First-principles data

Within RPBE, Hf in Fm$\bar{3}$m, No. 225 is found to have a density of states within about 0.4 eV of the Fermi level of 1.476 states/eV per atom. Within DFT (PBEsol), HfZrCN in P3m1, No. 156 (4/4 superlattice) is found to have a density of states within about 0.4 eV of the Fermi level of 0.253 states/eV per atom. O-site N (next to 1 Hf and 2 W) in HfW$_2$TiO$_8$ in Cmmm, No. 65 (on 1 of 16 sublattice sites) was studied in DFT (PBEsol) (remark: doubtful: the average over energy may be far from the value at the Fermi level itself, and can even change the other way), where its density of states within about 0.4 eV of the Fermi level equals 0.396 states/eV per atom. A neutral vacancy on the Se sublattice (next to 2 Sn and 1 Ti) in TiSnSe$_2$Te$_2$ in Pm, No. 6 (calculated in a cell of 24 atoms) was studied in r2SCAN+D3(BJ), where its density of states within about 0.4 eV of the Fermi level equals 0.396 states/eV per atom. Within LDA (VWN), Ru$_3$RhAl$_4$ in P4/mmm, No. 123 (ordered P4/mmm structure with 50% unlike-atom pairs) (remark: doubtful) is found to have a density of states within about 0.4 eV of the Fermi level of 0.593 states/eV per atom. Sb substituting for Sn in Ba2RuSnO6 in P4/mmm (1 in 4) was studied in r2SCAN meta-GGA, where its density of states within about 0.4 eV of the Fermi level equals 0.181 states/eV per atom and its spin polarisation near the Fermi level equals -61.58 %. Fe2CoAg in Pmmm was studied in DFT (PBEsol), where its density of states within about 0.4 eV of the Fermi level equals 0.852 states/eV per atom, its spin polarisation near the Fermi level equals -55.38 % and its largest spin moment on one atom equals 2.664 μB. Within DFT-LDA, Te-site S in NiTeSe in P3m1, No. 156 (on 1 of 9 sublattice sites) is found to have a density of states within about 0.4 eV of the Fermi level of 0.485 states/eV per atom. Within DFT (PBE), body-centered cubic Au is found to have a density of states within about 0.4 eV of the Fermi level of 0.285 states/eV per atom. Within DFT (PBEsol), rock-salt ZrN in Fm-3m is found to have a density of states within about 0.4 eV of the Fermi level of 0.324 states/eV per atom, a shear modulus (Hill average) of 162.0 GPa, a Young's modulus (Hill average) of 405.1 GPa, an elastic constant C11 of 599.8 GPa, an elastic constant C12 of 105.6 GPa and an elastic constant C44 of 121.4 GPa. When ZrN (Fm-3m) is measured, the shear modulus is 153 GPa (rock salt, average shear modulus), the Young's modulus is 510 GPa (fcc), the C11 is 471 GPa (rock salt), the C12 is 88 GPa (295 K, neutron scattering) and the C44 is 138 GPa (295 K, neutron scattering). Within RPBE, a neutral vacancy on the Ta sublattice (11-fold site) in Ta$_5$Si$_3$ in Fmmm, No. 69 (calculated in a cell of 32 atoms) is found to have a density of states within about 0.4 eV of the Fermi level of 0.353 states/eV per atom. Zn substituting for Co in CoCuGa3 in P3m1 (1 in 6) was studied in DFT-LDA, where its density of states within about 0.4 eV of the Fermi level equals 0.310 states/eV per atom. Within r2SCAN meta-GGA, Zr$_3$V in Fm$\bar{3}$m, No. 225 is found to have a density of states within about 0.4 eV of the Fermi level of 0.998 states/eV per atom, a spin polarisation near the Fermi level of -13.48 % and a largest spin moment on one atom of 2.301 μB. HfZrC$_2$ in P$\bar{6}$m2, No. 187 was studied in WC, where its density of states within about 0.4 eV of the Fermi level equals 0.171 states/eV per atom. A15 Mo$_3$Si was studied in DFT (PBEsol), where its density of states within about 0.4 eV of the Fermi level equals 0.484 states/eV per atom, its shear modulus (Hill average) equals 139.3 GPa, its Young's modulus (Hill average) equals 356.5 GPa, its elastic constant C11 equals 503.9 GPa, its elastic constant C12 equals 151.6 GPa and its elastic constant C44 equals 119.1 GPa. In experiments on it, the Young's modulus is 294.2 GPa (293 K), the C11 is 505 GPa (single crystal, nanoindentation) and the C44 is 130 GPa (single crystal, nanoindentation). Within r2SCAN+rVV10, Zn-site Hg in Zn$_2$Al$_5$ in C2/m, No. 12 (on 1 of 10 sublattice sites) is found to have a density of states within about 0.4 eV of the Fermi level of 0.331 states/eV per atom. Within r2SCAN+rVV10, Te-site P (site 2 of 5) in Mo$_4$Se$_3$Te$_5$ in Pm, No. 6 (with 10% phosphorus) is found to have a density of states within about 0.4 eV of the Fermi level of 0.313 states/eV per atom. Al in Fm-3m was studied in SCAN, where its density of states within about 0.4 eV of the Fermi level equals 0.382 states/eV per atom. Within DFT (PBE), a neutral Sn vacancy in MgSnN2 in P-6m2 (32-atom cell) (remark: doubtful) is found to have a density of states within about 0.4 eV of the Fermi level of 0.554 states/eV per atom. A neutral Si-on-Ge antisite in Si4GeC3 in Cm (32-atom cell) was studied in DFT (PBE), where its density of states within about 0.4 eV of the Fermi level equals 0.122 states/eV per atom. Within WC, Rh is found to have a density of states within about 0.4 eV of the Fermi level of 1.347 states/eV per atom. TiNbCo$_2$Pt$_2$Al$_2$ in Pmmm, No. 47 (2/2 superlattice) was studied in DFT (PBEsol) (remark: doubtful: the average over energy may be far from the value at the Fermi level itself, and can even change the other way), where its density of states within about 0.4 eV of the Fermi level equals 0.977 states/eV per atom. TiN was studied in DFT (PBEsol), where its density of states within about 0.4 eV of the Fermi level equals 0.402 states/eV per atom, its Drude plasma energy (mean over directions) equals 7.925 eV and its resistivity times mean free path, ρλ (mean over directions) equals 5.929 10⁻¹⁶ Ω m². In the lab, it shows a plasma energy of 7 eV. LaRhAs in I4$_1$md, No. 109 was studied in vdW-DF2, where its density of states within about 0.4 eV of the Fermi level equals 0.637 states/eV per atom.